Simulation summary

Calculations on BaBeP in #187 (wavelength: 800, thickness: 10) with DFT-PBEsol yield a C* value in CIELAB colour space of 15, a planar-surface α_s of 60 %, a visible light transmittance of a film 10 nm thick of 50 %, a hyperbolic bandwidth of 0.13 eV and a polarization contrast in reflectance at 800 nm of 16 points.
Calculations on In2GaP2As in #8 with PET-OMat-S (machine-learned potential) yield a K_0 of 57 GPa.
Calculations on Pb2ZnSe2Te in I4/mmm with DFT (r2SCAN) yield a mean density of states in a window of roughly ±0.2 eV centred on E_F of 0.086 states/eV per atom.
With DFT-PBE, we obtain for a S_I center in Na3Cl2I in #164 (ε_biaxial = +2.4%, strain plane (0001) in the ordered-cell basis, doping level 1/4) a largest on-site spin moment of 0.439 Bohr magnetons.
With DFT (r2SCAN), we obtain for MgAlZrN3 in #160 a magnetization M of 0.00 μB per atom.
With vdW-DF-cx, we obtain for Li2BaGeS4 in #121 an enthalpy of formation of -1.34 eV/atom.
With DFT (r2SCAN), we obtain for YPtSi in #62 a crystallographic density D_x of 9.27 g/cm^3, an energy relative to competing phases of 8 meV/atom, a cohesive energy (E_coh) of 6.11 eV/atom and an electronic DOS g(E_F) of 0.41 per eV per atom.
Calculations on the (110) surface of GeSiO4 in C2221 (15.2 Å film) with DFT (LDA) yield a calculated minimum direct band gap of 3.850 eV.
Calculations on KTaS3 in Cmc21 with DFT (r2SCAN) yield an enthalpy of formation of -1.31 eV/atom.
Calculations on CsLaSe2 in #166 with the RPA on the volume (on PBEsol's orbitals) yield a V_0 (RPA) of 35.39 Å3/atom.
With rev-vdW-DF2, we obtain for rock salt barium sulfide an electron effective mass m* of 0.44 m₀.
With HSE06@PBE, we obtain for lanthanum yttrium oxide in #156 a calculated band-gap energy of 5.86 eV.
Calculations on PaV2O6 in #162 with DFT (r2SCAN) (remark: the magnetic order is undecided) yield a magnetization M of 0.33 μB per atom.
With DFT (r2SCAN), we obtain for YPtGe in #194 a crystallographic density D_x of 9.87 g/cm^3, a cohesive energy (E_coh) of 5.72 eV/atom and an electronic DOS g(E_F) of 0.618 per eV per atom.
With DFT (r2SCAN), we obtain for LaMnRhSi2 in #119 a magnetization M of 0.00 μB per atom.
With DFT (r2SCAN), we obtain for OsC2 in #59 a mean density of states in a window of roughly ±0.4 eV centred on E_F of 0.281 states/eV per atom, a Drude plasma energy ħω_p averaged over directions of 4.985 eV and an orientation-averaged ρλ product of 14.23 10⁻¹⁶ Ω m².
With r²SCAN+rVV10, we obtain for InSbTe3 in #11 a crystallographic density D_x of 6.40 g/cm^3, a cohesive energy (E_coh) of 2.85 eV/atom and an electronic DOS g(E_F) of 0.042 per eV per atom.
Calculations on half-Heusler LuPtBi with r²SCAN+rVV10 yield a volume per atom of 23.9 Å3/atom.
With PBEsol, Reuss's bound at 300 K, we obtain for BaPt4Sb12 in Im-3 a PBEsol-calculated K_Reuss at 300 K of 82.1 GPa.
With Slack's formula on r²SCAN's elastic constants, we obtain for SrCaSn in #62 a κ_L (Slack, 300 K) of 3.8 W/(m·K).
With DFT (LDA), we obtain for cubic boron arsenide in #216 (uniaxially strained by +1.6% along [001]) a volume per atom of 13.5 Å3/atom. When unstrained BAs (F-43m) is measured, the volume is 13.63 Å³/atom (diffraction).
With DFT (r2SCAN), we obtain for LiDyIn2F6 in #160 a volume per atom of 15.7 Å3/atom.
With DFT (LDA), we obtain for HfVTiO6 in #156 (pressure: 15 GPa) a change in cell volume of -4.608 %.
With RPBE, we obtain for CsCl-type MgPd in #221 ((001) biaxial strain, ε = +2%) (remark: doubtful) an average Fermi velocity of 7.238 10⁵ m/s and an energy difference ΔE with respect to the unstrained lattice of -3.399 meV/atom.
Calculations on anti-CdI2-type dititanium oxide with r²SCAN+rVV10 yield a calculated band-gap energy of 0.00 eV.
Calculations on Ag2Te3 in #5 with r²SCAN+rVV10 yield a static relative permittivity of 25.0.
With r²SCAN+rVV10, we obtain for K2PtP2 in Cmcm a crystallographic density D_x of 4.33 g/cm^3, an energy relative to competing phases of 29 meV/atom and a cohesive energy (E_coh) of 3.64 eV/atom.
With PET-OMat-S (machine-learned potential), we obtain for Ti2YN in #194 a volume per atom of 16.7 Å3/atom.
With PET-OMat, we obtain for Co2CrO6 in #12 an isochoric thermal pressure coefficient γ_V (ML potential, 300 K) of 3.40 MPa/K.
With DFT (r2SCAN), we obtain for ordered RbGa0.5Al0.5F3 in #225 (remark: without LO-TO splitting) a highest-frequency Γ mode without LO–TO splitting of 542 cm⁻¹.
With r²SCAN+rVV10, we obtain for K4Ra2SnAs4 in #9 a volume per atom of 35.7 Å3/atom.
With DFT-PBE, we obtain for δ′-niobium nitride in #194 ((0001) biaxial strain, ε = +2%) a lowest optical-branch frequency at the BZ center (negative for an imaginary mode) of 148.3 cm⁻¹.